Sulfur's ionization energy is 1000 kJ/mol. In the gas phase, tungsten has an ionization energy of 759 kJ/mol as a free atom. The ionization energy of iron is 762 kJ/mol. The ionization energy of lutetium is 524 kJ/mol. Titanium's ionization energy is 659 kJ/mol. The ionization energy of barium is 503 kJ/mol. Cerium has an ionization energy of 534 kJ/mol. For silicon, the ionization energy is 787 kJ/mol. Tables give the ionization energy of holmium as 581 kJ/mol. The ionization energy of the molybdenum atom is 684 kJ/mol.